Computed values

r²SCAN gives AlB2-type scandium diboride (P6/mmm) (+0.8% biaxial strain in the (10-10) plane) an electrical resistivity at 300 K of 9.2 μΩ cm. As measured, unstrained ScB2 (P6/mmm) has a resistivity of 55 μΩ cm.
HSE gives trigonal HgSb2O6 (P-31m) a formation enthalpy of -1.14 eV atom⁻¹.
r²SCAN+rVV10 gives monoclinic K2Au2ZrTe4 (C2) a ρ of 5.86 g/cc, an energy relative to competing phases of 173 meV per atom and a cohesive energy of 3.51 eV atom⁻¹.
GGA-PBEsol predicts that rhombohedral CaCN2 (calcium carbodiimide) (R-3m) has an effective mass of electrons of 0.60 mₑ.
r²SCAN predicts that hexagonal Na3Sb (P63/mmc) has an average volume per atom of 29.0 Å³/atom. Experiment gives it a volume of 29.48 Å³/atom (diffraction).
a switching path (energies and Berry phases in r²SCAN+U) gives rhombohedral Li2AgFeF6 (R3) an intrinsic coercive electric field Ec of 32.4 MV/cm.
r²SCAN gives tetragonal NaZrSb (P4/nmm) a largest local moment of 0.16 μ_B, a saturation magnetization of 0.05 T, an absolute spin polarisation at the Fermi level of 7 % and an energy advantage of parallel spin alignment over the best alternative arrangement of 4 meV per magnetic atom.
PBE force theorem gives Co2HfSi (Fm-3m) (transition: Curie) a Curie-Weiss temperature ΘCW from force-theorem exchange parameters of 582 K, a spin-wave bandwidth (magnetic force theorem) of 674 meV and a force-theorem spin wave stiffness coefficient of 398 meV Å².
r²SCANh predicts that cubic La3TlC (Pm-3m) has a ρ of 7.25 g/cc.
GLLB-SC predicts that Janus SnSSe (P3m1) has a calculated band gap Eg of 1.54 eV. When SnSSe (alloy, P-3m1) is measured, the band gap is 1.59 eV (nanostructure, diffuse reflectance).
r²SCAN gives hexagonal LuAuGe (P63mc) (at 4 GPa) an average volume per atom of 19.2 Å³/atom. Measurements on LuAuGe (P63mc) at ambient pressure find a volume of 19.68 Å³/atom (diffraction).
GGA-PBE gives LuTeCl (P21/m) a ρ of 5.01 g/cc, an energy relative to competing phases of 75 meV per atom and a cohesive energy of 4.34 eV atom⁻¹.
HSE06@PBE predicts that tetragonal Na2HgO2(110) (I4/mmm) (7.4 Å film) has an E_vac − E_VBM of 6.15 eV.
r²SCAN gives U2Si (Pnma) a formation enthalpy of -0.28 eV atom⁻¹.
r²SCAN, for the best-conducting or the mean polarisation gives hexagonal CaGaSn (P63/mmc) an energy of the lowest-lying plasmon mode for the most conducting or the mean polarization of 12.65 eV.
GGA-PBE gives cubic PtPb2 (Pa-3) a ρ of 12.56 g/cc, an energy relative to competing phases of 52 meV per atom, a cohesive energy of 3.93 eV atom⁻¹ and a DOS at the Fermi level of 0.49 per eV per atom.
r²SCAN gives LiNi (P-6m2) a calculated band gap Eg of 0.00 eV.
r²SCAN gives orthorhombic TaW2MoB4 (Pmm2) a ρ of 13.55 g/cc, an energy relative to competing phases of 10 meV per atom, a cohesive energy of 7.32 eV atom⁻¹ and a DOS at the Fermi level of 0.33 per eV per atom.
r²SCAN+U gives cubic Ra2NiPoO6 (Fm-3m) a magnetic moment of 0.00 Bohr magnetons per atom.
rSCAN gives an O-on-P substitution (OP) in tetragonal B2PN (P-4m2) (1 in 8) a total spin moment ms of the cell of 1 μ_B and a max. atomic spin moment ms of 0.079 μ_B.
PBE+rVV10L gives rhombohedral Ge2STe (R3m) (+1.5% biaxial strain in the (0001) plane) a calculated band gap Eg of 0.56 eV.
GW (G₀W₀@PBEsol) predicts that antifluorite sodium monosulfide (-1% biaxial strain in the (001) plane) has a calculated direct band gap of 4.268 eV.
GLLB-SC predicts that cubic Cs2BaOsO6 (Fm-3m) has a calculated offset of the lowest direct bandgap above the fundamental bandgap with the GLLB-SC functional of 0.01 eV.
LAK gives Ni4SiGe3 (Pm) a density of states within about 0.2 eV of the Fermi energy of 0.263 states/eV per atom.
r²SCAN+rVV10 gives orthorhombic HgAu2SnSe4 (I222) an energy relative to competing phases of 46 meV per atom.
r²SCAN predicts that hexagonal RhBe3 (P63/mmc) has an average volume per atom of 9.3 Å³/atom.
r²SCAN, for the best-conducting or the mean polarisation predicts that NaCuS4 (P2/m) has an energy of the lowest-lying plasmon mode for the most conducting or the mean polarization of 2.42 eV.
r²SCAN+rVV10 gives ThIr3Ge2 (P6/mmm) a calculated band gap Eg of 0.00 eV.
r²SCAN gives cubic CaCu3Ru4O12 (calcium copper ruthenate) (Im-3) a ρ of 6.75 g/cc, a cohesive energy of 4.93 eV atom⁻¹ and a DOS at the Fermi level of 0.307 per eV per atom.
r²SCAN predicts that orthorhombic KMg2InCl6 (Pmn21) has a ρ of 2.83 g/cc, an energy relative to competing phases of 17 meV per atom and a cohesive energy of 3.39 eV atom⁻¹.
r²SCAN gives Nb2AlC MAX phase an average interband ε2 from 800 to 2500 nm of 19.9, a spectrally averaged (700–1350 nm) volume-normalised absorption of a small nanosphere in water of 5.8 μm² per μm³ and a spectrally averaged (400–700 nm) volume-normalised absorption of a small nanosphere in water of 11.1 μm² per μm³.
r²SCAN+rVV10 predicts that Ta9C8S2 (R-3m) has a ρ of 12.76 g/cc, an energy relative to competing phases of 13 meV per atom, a cohesive energy of 8.32 eV atom⁻¹ and a DOS at the Fermi level of 0.27 per eV per atom.